Computed values

Calculations on rhombohedral InGaNAs in No. 160 with LAK (remark: doubtful: it includes the strain energy of another functional's geometry) yield a formation energy of 0.11 eV atom⁻¹.

With hybrid DFT (HSE06), we obtain for orthorhombic CsHgScSe3 in No. 62 a calculated Eg of 2.04 eV.

Calculations on monoclinic CsLiSO3·2H2O in No. 8 with hybrid DFT (HSE06) yield a calculated Eg of 5.90 eV.

Calculations on rhombohedral CsTl4I5 in No. 166 with r2SCAN+rVV10 yield a calculated Eg^dir of 2.50 eV.

With r2SCAN+U, we obtain for monoclinic Mg2Mn3Fe7O16 in No. 6 a mean atomic volume of 11.0 A^3/atom.

With r2SCAN+rVV10, we obtain for orthorhombic Bi2O2S in No. 58 a mean atomic volume of 17.6 A^3/atom.

Calculations on tetragonal GaAl2N3 in No. 139 ((100)-plane biaxial strain: -2.25%) with DFT (PBE) yield a mean atomic volume of 8.7 A^3/atom.

Calculations on rhombohedral Bi2ThB2O8 in No. 166 with r2SCAN, of the electrons alone, at long wavelengths yield an optical anisotropy Δn of 0.070 and an index of refraction of 2.380.

Calculations on tetragonal Sn2SbNbO6 in No. 123 with SevenNet-0 (machine-learned potential) (remark: without LO-TO splitting) yield a maximum zone-center phonon frequency (no LO-TO splitting) of 596 cm⁻¹.

Calculations on orthorhombic ScPb2TaO6 in No. 38 (uniaxial strain ε = -0.5% along [001]) with WC yield a calculated minimum direct band gap of 2.564 eV.

With an independent-particle absorption spectrum (r2SCAN, shifted to HSE06's gap), we obtain for Li2CuAlAs2 in P-4m2 (gap: HSE06, wavelength: 589, thickness: 500) a calculated optical absorption edge minus bandgap of 0.20 eV, a refractive index at 589 nm of 3.64 and a double refraction for 589 nm light of 0.178.

With DFT (r2SCAN), we obtain for hexagonal Ti3SnB4 in No. 187 a crystal density of 5.69 g/cc, an E_hull (compound itself excluded from the hull) of 11 meV/atom, a cohesive energy per atom of 6.18 eV atom⁻¹ and a total DOS at the Fermi energy of 0.27 per eV per atom.

With DFT (r2SCAN), we obtain for NO2 in R3m a magnetization M of 0.00 μB per atom.

Calculations on monoclinic RbAl(SeO4)2 in No. 12 with DFT (r2SCAN) yield a crystal density of 3.45 g/cc, an E_hull (compound itself excluded from the hull) of 87 meV/atom and a cohesive energy per atom of 4.09 eV atom⁻¹.

With DFT (r2SCAN), we obtain for tetragonal Pt5ZnP in No. 123 a calculated Eg of 0.00 eV.

With derived from perturbation theory for the dielectric response (r2SCAN), we obtain for rhombohedral TbBiTe3 in No. 160 a greatest of the three principal refractive indices of 3.83 and an average Born effective charge of Bi of 4.48 e.

Calculations on tetragonal Zr2Si in No. 140 with DFT-LDA yield a mean atomic volume of 18.5 A^3/atom. Experiment gives Zr2Si (I4/mcm) a volume of 19.39 Å³/atom (diffraction).

Calculations on rock-salt NaBr in Fm-3m with DFT-LDA yield an average electron effective mass of 0.30 mₑ.

With DFT (r2SCAN), we obtain for Pb2MgTeO6 in Fm-3m a crystal density of 8.64 g/cc, an E_hull (compound itself excluded from the hull) of 6 meV/atom and a cohesive energy per atom of 4.28 eV atom⁻¹.

With DFT (r2SCAN), we obtain for rhombohedral LiNbTeS in No. 160 a magnetization M of 0.00 μB per atom.

With DFT (r2SCAN), we obtain for Li2ZrF6 in P21/c (remark: without LO-TO splitting) a maximum zone-center phonon frequency (no LO-TO splitting) of 611 cm⁻¹.

Calculations on tetragonal Lu2ScAlO6 in No. 123 with DFT (PBE) yield a formation energy of -2.96 eV atom⁻¹.

With DFT (r2SCAN), we obtain for monoclinic KTeO2F in No. 8 a highest zone-centre vibrational wavenumber excluding the longitudinal-optical (LO) shift of 756 cm⁻¹, a phonon frequency ω of the strongest Raman-active mode with 120 < ω < 400 cm⁻¹ of 357 cm⁻¹, an absolute Raman efficiency of the dominant line in the 120–400 cm⁻¹ window of 217.9 10⁻⁹ per cm and steradian, a combined scattering efficiency of all Raman peaks from 120 to 400 cm⁻¹ (longitudinal optical phonons omitted) of 476.8 10⁻⁹ per cm and steradian and a peak area of the strongest Raman mode in the 120–400 cm⁻¹ region normalized to the area of the entire spectrum of 17 %.

Calculations on tetragonal SnCuO2 in No. 99 with r2SCAN+SOC yield a mean Fermi speed of 4.335 10⁵ m/s.